compound  symmetry  case  theory  remark  result  lab value
post-perovskite MgGeO3  -  substitutional ruthenium on the germanium site (Ru_Ge), 1 in 6  r²SCAN+rVV10  doubtful: differences from other cells or methods may come from unequal k-meshes, smearings or other settings  largest atomic spin magnetic moment 1.240 μ_B  -
NbMoS4  Pm  -  r²SCAN+rVV10 shifted to the HSE06 gap  -  theoretical blueshift of the absorption onset from the bandgap 0.14 eV; direct-transition absorption onset at α = 10 × 10⁴ cm⁻¹ 0.74 eV; direct absorption coefficient at 589 nm 0.87 per μm; photovoltaic efficiency limit of a 0.5 μm film from direct optical transitions 16.3 %  -
CaNiGe2  Cmcm  -  DFT (r2SCAN)  metallic, and in good metals electrons carry most of the heat  electronic thermal conductivity κe at 300 K estimated using the Wiedemann-Franz law 33 W/(m·K); B/G 2.01; speed of longitudinal sound waves 5.05 km/s; transverse wave speed cT 2.76 km/s; average elastic wave velocity vm 3.08 km/s; ΘD 348 K; lower limit of lattice thermal conductivity 0.85 W/(m·K)  -
Tc2N  P63/mmc  -  DFT (PBEsol)  -  elastic shear modulus 183 GPa; Young's modulus E 473 GPa  -
Ca2ZrIr3  P63/mmc  -  DFT (r2SCAN)  -  plasma energy 3.70 eV; RMS Fermi velocity 3.50 ×10⁵ m/s; ρλ 14.4 ×10⁻¹⁶ Ω m²; minimum unscreened plasma frequency 3.65 eV; largest intraband plasma frequency 3.81 eV; figure of merit ρλ along the optimal transport axis 14.2 ×10⁻¹⁶ Ω m²  -
Zr2PtCo  P21/m  -  DFT (PBEsol)  -  mean atomic volume 17.3 A^3/atom  -
MgZn3SSe3 (010)  Cm  8.0 Å film  DFT (r2SCAN)  -  surface energy σ 0.43 J m⁻²  -
Nb3VC2P2  P3m1  -  DFT (r2SCAN)  -  σ_abs/V for a small spherical nanoparticle in water at λ = 400–700 nm 13 μm²/μm³; σ_abs/V for a small spherical nanoparticle in water at λ = 700–1350 nm 5.2 μm²/μm³  -
BaCa2Ti2H14  I4/mmm  free carriers (electrons)  r²SCAN + spin-orbit coupling  -  S (600 K, doping 1e+18 cm⁻³) -598 uV/K; S (600 K, doping 1e+19 cm⁻³) -401 uV/K; S (600 K, doping 1e+20 cm⁻³) -211 uV/K; S (600 K, doping 1e+21 cm⁻³) -67 uV/K  -
NaAg3Cl6  Cmmm  -  r²SCAN+rVV10  -  Ag 4d projected DOS at the Fermi level (states/eV per Ag atom) 0.40; Cl 3p projected DOS at the Fermi level (states/eV per Cl atom) 0.32  -
Ca2Pt5Ag5  Pmmm  -  DFT (r2SCAN)  -  CIELAB lightness L* 81; colour parameter a* 0.00; b* (CIELAB color) 3; C* 3  -
WC-type ZrS  P-6m2  -  r²SCAN+rVV10  -  formation enthalpy -1.91 eV atom⁻¹  -
HfTa4Si3 (101)  I4/mcm  6.8 Å film  hybrid DFT (HSE06)  -  mean density of states in a window of roughly ±0.2 eV centred on EF 0.364 states/eV per atom  -
KRb2Cu3AsP  R3m  -  DFT (PBEsol)  -  ⟨ε∞⟩ 7.243; isotropically averaged refractive index n(λ → ∞) 2.691  -
Y3IrAu2Zn3  P-62m  -  DFT (r2SCAN)  -  interband ε2 at 3 eV 10; interband ε2 at 5 eV 6.5  -
La6PdAg2  Amm2  -  DFT (r2SCAN)  -  d(log moment)/d(log volume) 5.95  -
LaTi2Ga4  I4/mmm  -  SOGGA  -  formation enthalpy -0.55 eV atom⁻¹  -
In2SeS  P2/m  -  DFT (r2SCAN)  without LO-TO splitting  top zone-centre optical mode 315 cm-1  -
Ba3CaMo2O9  C2  -  r²SCAN+U  -  mean combined spin moment of each Mo atom and the polarization it induces 1 μ_B  -
4H-SiC  -  fluorine–phosphorus complex (F_C–P_Si)  DFT (r2SCAN)  -  E_bind for F_C^{2+} + P_Si^{+} -> (F_C-P_Si)^{3+} (energy released on pairing) -0.32 eV; E_bind for F_C^{+} + P_Si^{+} -> (F_C-P_Si)^{2+} (energy released on pairing) 0.40 eV; E_bind for F_C^{0} + P_Si^{+} -> (F_C-P_Si)^{+} (energy released on pairing) 1.25 eV; E_bind for F_C^{-} + P_Si^{+} -> (F_C-P_Si)^{0} (energy released on pairing) 1.75 eV  -
SrPtBr6  C2/c  -  r²SCAN+rVV10 shifted to the HSE06 gap  -  refractive index n for 589 nm light polarised at 3° to the c axis 2.44; refractive index n for 589 nm light polarised nearly normal to the b–c plane 2.57; refractive index for 589 nm light polarised parallel to the b-axis 2.68  -
Ag4Au5  I4/mmm  -  DFT (r2SCAN)  -  mean atomic volume 17.4 A^3/atom  -
Li2SiSe3  Cmc21  -  DFT (r2SCAN)  -  ⟨V_Bader⟩(Li) 3.9 Å^3; ⟨V_Bader⟩(Si) 8.6 Å^3; ⟨V_Bader⟩(Se) 40.6 Å^3  -
Bi3SbS3Te3  Pm  -  rev-vdW-DF2  -  mean atomic volume 29.9 A^3/atom  -
C12H8FeN2  P21/m  -  r²SCAN+rVV10  -  formation enthalpy 0.14 eV atom⁻¹  -
TaNiS5  Cmcm  -  r²SCAN+rVV10  -  distance between the nearest nickel and sulfur atoms 2.25 Å; distance between the nearest tantalum and sulfur atoms 2.48 Å  -
HfCu3Se3S  R3m  -  AM05  -  mean atomic volume 22.0 A^3/atom  -
Sr2InTaO6  C2/m  -  DFT (r2SCAN)  -  electron Fröhlich parameter αe 2.38; binding energy of the electron polaron 161 meV; polaronic electron mass 1.0 m_0; ⟨ħω_LO⟩ 66 meV  -
rock-salt SrO  -  +0.8% biaxial strain in the (001) plane  DFT (r2SCAN)  without LO-TO splitting  top zone-centre optical mode 226 cm-1  unstrained SrO (Fm-3m): highest zone-centre phonon = 224 cm⁻¹
HfTiNi2  R-3m  -  DFT (r2SCAN)  -  Hf 5d projected DOS at the Fermi level (states/eV per Hf atom) 0.39; Ti 3d projected DOS at the Fermi level (states/eV per Ti atom) 0.77; Ni 3d projected DOS at the Fermi level (states/eV per Ni atom) 0.23  -
CaAu2In2  I4/mmm  -  PET-OMat-S (machine-learned potential)  -  formation enthalpy -0.50 eV atom⁻¹  -
Er(OH)3  P63/m  -  r²SCAN shifted to the HSE06 gap  -  refractive index in the long-wavelength limit 1.73; high-frequency dielectric constant ε∞ 3.00; refractive index at 589 nm 1.75; birefringence Δn at long wavelengths 0.019; double refraction for 589 nm light 0.022; Abbe value 63  -